Ga₂O₆TeZn in C2/c
functional: r2SCAN shifted to the HSE06 gap
refractive index at long wavelengths: 2.03
electronic permittivity: 4.13
refractive index at 589 nm: 2.09
birefringence at long wavelengths: 0.101
birefringence at 589 nm: 0.112
Abbe number: 26

F₂Mn₃O₄ in P1
functional: r2SCAN+U
nearest neighbours (Mn–O): 1.79 Å
nearest neighbours (Mn–F): 1.91 Å

CsH₄P₂Rb in Pm
functional: r²SCAN
remark: doubtful
hole mass (harmonic mean over directions): 0.819 m_e

monoclinic disilver carbonate
functional: optB86b-vdW
volume: 12.5 Å³/atom
expt.: volume 12.57 Å³/atom (diffraction)

F₅RbTc in C2/c
functional: HSE
calculated least direct gap: 3.46 eV

CrH₁₆C₈O₂Br₂ in P1̄
functional: r2SCAN+rVV10
mean phonon frequency (Cr): 194 cm-1
mean phonon frequency (H): 1696 cm-1
mean phonon frequency (C): 808 cm-1
mean phonon frequency (O): 528 cm-1
mean phonon frequency (Br): 96 cm-1

double perovskite Ba₂MgMoO₆, (100)-oriented surface, MgMoO₄ termination above O and, on the other side, O termination above 2 Ba
functional: r²SCAN
mean surface energy: 1.16 J/m²
filled surface states above valence top: 1.00 eV
mean tensile surface stress averaged over directions: 1.9 N/m

FeIn₂Si in P6₃/mmc
functional: HSE
remark: doubtful: it relaxed to a cell whose proportions differ from the given one's by over 8%
density of states within about 0.2 eV of the Fermi level: 0.372 states/eV per atom
spin polarisation near the Fermi level: -7.63 %
largest spin moment on one atom: 2.969 μB

lithium tetrahydridoberyllate (Li₂BeH₄) in P2₁/c, hole carriers
functional: HSE06 with spin–orbit coupling
Seebeck coefficient at 300 K (doping 1e+18 per cm³): 623 μV/K
Seebeck coefficient at 300 K (doping 1e+19 per cm³): 428 μV/K
Seebeck coefficient at 300 K (doping 1e+20 per cm³): 250 μV/K
Seebeck coefficient at 300 K (doping 1e+21 per cm³): 114 μV/K

I₆KRb₃Tl₂ in C2/m
functional: r2SCAN+rVV10
formation energy: -1.37 eV/atom

C₁₄H₁₈Br₂N₂S₂ in P1̄
functional: r2SCAN+rVV10
energy above hull: 215 meV/atom
cohesive energy: 4.50 eV/atom
density: 1.84 g/cm³

BeILa₂Ni in P6̄m2
functional: r2SCAN+rVV10
resistivity times mean free path along worst axis: 537 ×10⁻¹⁶ Ω m²
spin polarisation of current: -34 %